TASK run on Cd3Ga3Si2SbO14 [P321] finished: calculated smallest direct gap = 4.093 eV
DD-r²SCANH run on Tl3WO3F3 [R3] finished: calculated smallest direct gap = 5.904 eV
HSE06 run on (110)-oriented LiAlTe2 surface [I-42d], 6.7 Å film finished: calculated smallest direct gap = 2.613 eV
HSE06+D3 run on InS [R-3m], +1.5% shear strain between [11-20] and [0001] finished: calculated smallest direct gap = 1.742 eV, energy relative to the unstrained cell = 0.097 meV/atom, shear stress = 0.084 GPa; vs experiment: unstrained InS (Pnnm): smallest direct gap 2.45 eV (single crystal, 290 K, electroreflectance)
M06-HF run on MgZn3S4 [P-43m] finished: calculated smallest direct gap = 8.440 eV; vs experiment: Zn0.75Mg0.25S (alloy, P63mc): band gap 3.95 eV (film, 300 K, optical transmission)
r2SCAN run on K2SeI4 [I4/mmm], +1.12% shear strain between [001] and [110] finished: calculated smallest direct gap = 1.736 eV
WC run on CsKSe [P42/mmc] finished: calculated smallest direct gap = 1.852 eV
rev-vdW-DF2 run on BTe [R-3m] finished: calculated smallest direct gap = 2.420 eV
DD-RSH-CAM run on MgGeN2O8 [C2/m] finished: calculated smallest direct gap = 5.571 eV
r2SCAN run on BaMgB2O5 [C2], +1% biaxial strain in the (100) plane finished: calculated smallest direct gap = 5.340 eV
PBEsol run on CdIn4P4S [R3m], +2% biaxial strain in the (0001) plane, other dimensions held finished: calculated smallest direct gap = 0.320 eV
rVV10 run on CdI2-type GeI2 [P-3m1], +1.5% biaxial strain in the (0001) plane, other dimensions held finished: calculated smallest direct gap = 1.837 eV; vs experiment: unstrained GeI2 (P-3m1): band gap 2.59 eV (optical measurement)